Simulation summary

Within r2SCAN with HSE06 band edges, a vanadium-for-zinc substitution in cubic Ti$_3$Zn$_2$O$_8$ (remark: further charges may be stable) is found to have a (3+/2+) thermodynamic transition level above the valence band edge of 2.82 eV, a (3+/2+) thermodynamic transition level below the conduction band edge of 1.59 eV, a (2+/+) thermodynamic transition level above the valence band edge of 2.83 eV and a (2+/+) thermodynamic transition level below the conduction band edge of 1.58 eV.
Within PBEsol, Hg$_2$STe (I$\bar{4}$2d) is found to have a lowest zone-center optical phonon frequency (negative if imaginary) of 20.84 1/cm.
PdCu2Zn3 (P4/mmm) was studied in r2SCAN, where its mean Bader basin volume V$_{Bader}$ of Pd equals 16.6 Å^3, its mean Bader basin volume V$_{Bader}$ of Cu equals 12.8 Å^3 and its mean Bader basin volume V$_{Bader}$ of Zn equals 11.9 Å^3.
Nb5Ru (C2/m) was studied in SCAN+rVV10 (remark: doubtful: it includes the strain energy of another functional's geometry), where its ΔH$_f$ equals -0.21 eV per atom.
Within r2SCAN, In$_9$Mg$_2$Sr$_3$ (Immm) is found to have a N_4d(E$_F$) of Sr in states/(eV·Sr atom) of 0.46, a N_5s(E$_F$) of In in states/(eV·In atom) of 0.090 and a N_5p(E$_F$) of In in states/(eV·In atom) of 0.32.
Within r2SCAN, a-AlHfON (23.3 at.% Al, 18.3 at.% Hf, 32.1 at.% O and 26.3 at.% N) (remark: a learned potential made the glass) is found to have a static relative permittivity of 15.743.
Electrons in the conduction band of monazite-type BiAsO$_4$ was studied in r2SCAN+SOC, where its thermopower S with 1e+18 carriers/cm³ at 900 K equals -718 μV K⁻¹, its thermopower S with 1e+19 carriers/cm³ at 900 K equals -520 μV K⁻¹, its thermopower S with 1e+20 carriers/cm³ at 900 K equals -323 μV K⁻¹ and its thermopower S with 1e+21 carriers/cm³ at 900 K equals -136 μV K⁻¹.
Within r2SCAN+U, TmVO3 (Pnma) is found to have a highest phonon frequency ω$_{max}$ of 710 1/cm, a maximum ω$_{LO}$(Γ) of 710 1/cm, a first moment of the normalized phonon density of states of 351 1/cm, a Debye temperature from the mean phonon frequency of 673 K, a width of the largest phonon bandgap of 79 1/cm and a zero-point energy of 65.3 meV per atom.
Ga on Si's site next to interstitial Li in diamond cubic Si (Fd-3m) was studied in HSE06, where its E$_{bind}$ for (Ga$_\text{Si}$–Li$_\text{i}$)$^{0}$ from Ga$_\text{Si}^{-}$ + Li$_\text{i}^{+}$ (positive if bound) equals 0.58 eV.
Within r2SCAN, RbCdCO$_3$F (P$\bar{6}$c2) (remark: signs depend on the cell's orientation) is found to have an electronic term of the EO tensor element r$_{22}$ of -1.53 pm/V.
tetragonal Tl<sub>2</sub>HgCdO<sub>4</sub> (P4/mmm) was studied in r2SCAN, where its width of the transparency window above the lowest plasmon equals 0.00 eV, its width of the photon-energy interval showing hyperbolic behaviour equals 0.19 eV, its C* equals 15, its CIELAB lightness equals 44, its a* (CIE 1976 L*a*b*) equals 9 and its b* (yellowness/blueness) equals -12.
Hf3Zr4TaN8 (R-3m) was studied in r2SCAN, where its Ta quadrupolar coupling constant C$_Q$ (absolute value) equals 74.8 MHz and its highest Ta NQR frequency equals 16.0 MHz.
LuPt2Cu (P4/mmm) was studied in r2SCAN, where its crystallographic density D$_x$ equals 16.25 g/cm3, its energy relative to competing phases equals -17 meV per atom, its cohesive energy per atom equals 5.83 eV per atom and its DOS at the Fermi level equals 0.14 per eV per atom.
Within r2SCAN+rVV10, the NaH$_4$PO$_8$S (10$\bar{1}$) surface (P2$_1$) (NaHO termination above O, from the bulk band edges) is found to have a surface ionization potential of 7.80 eV.
Within r2SCAN, La3GdZr4O14 (R-3m) is found to have a mean Bader effective charge Q$_B$ of La of 2.17 e, a mean Bader effective charge Q$_B$ of Gd of 2.21 e, a mean Bader effective charge Q$_B$ of Zr of 2.68 e and a mean Bader effective charge Q$_B$ of O of -1.39 e.
RuTaB (Pmma) was studied in r2SCAN, where its 5d-projected electron count per Ta site in the occupied bands equals 3.8, its mean energy of the filled tantalum 5d states measured from the Fermi level equals -3.88 eV, its 4d-projected electron count per Ru site in the occupied bands equals 7.2, its mean energy of the filled ruthenium 4d states measured from the Fermi level equals -3.76 eV, its 2p-projected electron count per B site in the occupied bands equals 2.6 and its mean energy of the filled boron 2p states measured from the Fermi level equals -4.81 eV.
Within HSE06, Cu4Zn2SiGeSe6Te2 (Pm) (+5.4% shear strain between [010] and [100]) is found to have a calculated energy gap of 0.87 eV.
AlAgGeTe$_4$ (I$\bar{4}$) (calculated at 600 K) was studied in r2SCAN+rVV10, where its a-axis phonon thermal conductivity κ$_{ph}$ equals 1.2 W/m·K, its κ$_L$ along b equals 1.2 W/m·K and its phonon thermal conductivity parallel to c equals 1.2 W/m·K.
MgInUCl6 (P-31c) was studied in r2SCAN+U, where its ΔH$_f$ equals -1.90 eV per atom.
Within r2SCAN, the wurtzite-stannite SnZnCu$_2$S$_4$ (010) surface (2 S termination above 2 Cu) is found to have a calculated surface band gap of 0.39 eV.
HfZrCo2Ni2Zn2 (P-4m2) was studied in PBEsol, where its N(E) within ~0.2 eV of E$_F$ equals 0.766 states/eV per atom.
When MoSrO4 (scheelite, I41/a) is measured, the bulk modulus is 71 GPa (powder, 300 K, high-pressure x-ray diffraction). Within PBEsol, MoSrO$_4$ (Cmcm) is found to have an incompressibility of 47 GPa.
Within HSE06, ZrU$_3$Na$_4$N$_8$ (R$\bar{3}$m) is found to have a calculated energy gap of 2.49 eV.
Within r2SCAN+D4, BiSb$_2$Te$_3$ (P$\bar{3}$m1) (remark: only rough, in a semimetal) is found to have a ratio of the second-largest to the largest principal plasma energy of 1.